r2SCAN+rVV10 predicts that In1 Na2 Pd2 in P-3m1 has a ΔEf of -0.28 eV atom⁻¹.
HSE06+BSE predicts that r-BN in R3m (+2% biaxial strain in the (0001) plane) has a binding energy of the lowest Q = 0 exciton of 0.828 eV, a lowest optically allowed excitonic transition energy of 5.014 eV and an index of refraction n at a wavelength of 589 nm accounting for electron-hole attraction of 2.236. Measurements on unstrained BN (hBN, P63/mmc) find an exciton binding energy of 149 meV (single crystal, optical absorption and cathodoluminescence). Measurements on unstrained BN (phase not stated) find a refractive index of 2.117 (at 589 nm, cation coordination 4, mean if anisotropic).
r2SCAN gives the alpha-quartz beryllium difluoride(11-22) surface a surface energy γ of 0.84 J/m2.
PBEsol+U gives Mo1 O6 Rb1 S1 in P312 a maximum local spin moment of 0.863 μB.
r2SCAN gives Ag13 Zn3 in Amm2 a V/N of 16.7 Å³ per atom.
r2SCAN+rVV10 shifted to the HSE06 gap gives SrY2S4 in Fd-3m a static index of refraction (electronic only) of 2.15, an electronic contribution to the dielectric constant of 4.64, a refractive index at 589 nm of 2.25, a Vd of 17, a direct optical absorption onset E_onset at 1 μm⁻¹ of 3.81 eV and a calculated absorption onset energy minus bandgap of 0.30 eV.
r2SCAN gives the Hg1 In1(0001) surface in R-3m (In-terminated, with Hg beneath and, on the other side, Hg-terminated, with In beneath) a mean surface energy γ of 0.53 J/m2 and a mean surface stress (fxx + fyy)/2 (tension positive) of 0.7 N/m.
r2SCAN+U predicts that CaV4O9 in P4/n (at 300 K) has a cutoff frequency for 50% of the phonon heat transport in 100 nm grains of 86 cm-1 and a cutoff frequency for 90% of the phonon heat transport in 100 nm grains of 346 cm-1.
r2SCAN gives AgIrS2 in P2/c an energy above the convex hull of 32 meV atom⁻¹, a cohesive energy per atom of 4.34 eV atom⁻¹, a calculated density of 7.95 g/cm^3 and a ΔEf with SOC of -0.365 eV atom⁻¹.
r2SCAN+rVV10 gives Br2 F2 U1 in C2/m a magnitude of the U spin magnetic moment with spin-orbit coupling of 1.63 μB and a net spin moment with SOC of 1.91 μB per formula unit.
optB86b-vdW gives a palladium substitutional on cadmium (Pd_Cd) in wurtz-stannite Ag2CdSiS4 (1 in 4) a calculated largest eigenvalue gap in the neighborhood of the Fermi level of 0.799 eV and a calculated E_LUMO − E_HOMO of 0.131 eV. In experiments on undoped Ag2CdSiS4 (Pmn21), the band gap is 2.56 eV (powder, diffuse reflectance).
r2SCAN predicts that the 99Ru Mössbauer spectrum of Zr6RuIr in I4/mmm has a δIS (Ru, rel. to Ru metal) of -0.10 mm/s, an eQV_zz(Ru) of -0.21 mm/s, a principal EFG component Vzz at the Ru site of -2.66 ×10²¹ V/m² and an electric field gradient asymmetry η at the ruthenium nucleus of 0.00.
r2SCAN gives B2 Ba2 S6 Zn1 in C2/m a principal EFG component Vzz at the Ba site of -4.07 ×10²¹ V/m², an electric field gradient asymmetry η at the barium nucleus of 0.66, an unsigned quadrupole coupling constant (QCC) of Ba of 23.2 MHz, a highest Ba NQR frequency of 12.4 MHz, a principal EFG component Vzz at the Zn site of 11.1 ×10²¹ V/m² and an electric field gradient asymmetry η at the zinc nucleus of 0.10.
PET-OMat-S (machine-learned potential) predicts that SrPd2CdAl in I-4m2 has a second-order elastic constant C44 of 19.94 GPa, a ν (Hill average) of 0.393, a polycrystalline longitudinal elastic wave velocity vl of 3.638 km s⁻¹, a vt (polycrystal) of 1.529 km s⁻¹ and a Debye temperature ΘD from the average sound velocity of 183.1 K.
r2SCAN gives molybdenum monophosphide in I4_1md a phonon energy at which the cumulative resistivity at 77 K reaches 50% of its total of 21 meV.
HSEsol predicts that ordered Ba0.5Sr0.5TiO3 in P4mm has a calculated band gap of 3.22 eV. As measured, Ba0.5Sr0.5TiO3 (alloy, Pm-3m) has an optical gap of 3.2 eV (film, spin-coated at 8000 rpm on Si(100), annealed 850 C, reflectance Tauc plot).
r2SCAN gives the Ge1 Li4 Mg1(10-12) surface in P6/mmm an electron work function of 2.98 eV.
r2SCAN gives Ge1 Hf2 N1 in P6_3/mmc a lowest zone-center optical phonon frequency (negative if imaginary) of 63.83 cm-1.
r2SCAN predicts that an ErGa3/InP(110) stack has an interface energy of 0.20 J/m2.
r2SCAN+rVV10 predicts that C3H10Cu2N14 in P-1 has a bulk/shear modulus ratio of 2.51, a longitudinal sound velocity of 3.58 km s⁻¹, a transverse elastic wave velocity vt of 1.82 km s⁻¹, an average elastic wave velocity vm of 2.04 km s⁻¹, a Debye characteristic temperature of 283 K and a glass limit of κ_lat of 0.87 W/(m·K).
r2SCAN with HSE06 band edges gives a nitrogen substitutional on tin (N_Sn) in Heusler Ru2TiSn (in the growth that favours it most) a formation energy at the VBM for charge state -1 of 4.62 eV.
r2SCAN predicts that Ca2Pd5Sb2 in P4/mmm has a Fermi-level DOS projected onto Ca 3d orbitals (per eV per Ca atom) of 0.19, a Fermi-level DOS projected onto Pd 4d orbitals (per eV per Pd atom) of 0.22, a Fermi-level DOS projected onto Sb 5s orbitals (per eV per Sb atom) of 0.042 and a Fermi-level DOS projected onto Sb 5p orbitals (per eV per Sb atom) of 0.43.
r2SCAN + spin-orbit coupling predicts that conduction-band electrons in Al6 O11 Sr2 in Pnnm has a thermoelectric power (TEP) at 900 K with doping of 1e+18 per cubic centimetre of -530 μV/K, a thermoelectric power (TEP) at 900 K with doping of 1e+19 per cubic centimetre of -334 μV/K and a thermoelectric power (TEP) at 900 K with doping of 1e+20 per cubic centimetre of -150 μV/K.
r2SCAN+rVV10 with HSE06 band edges predicts that orthorhombic MgB7(011)/half-Heusler TaRuSb(110) has a VBO (film relative to the substrate) of -0.19 eV and a CBO (film relative to the substrate) of 0.71 eV.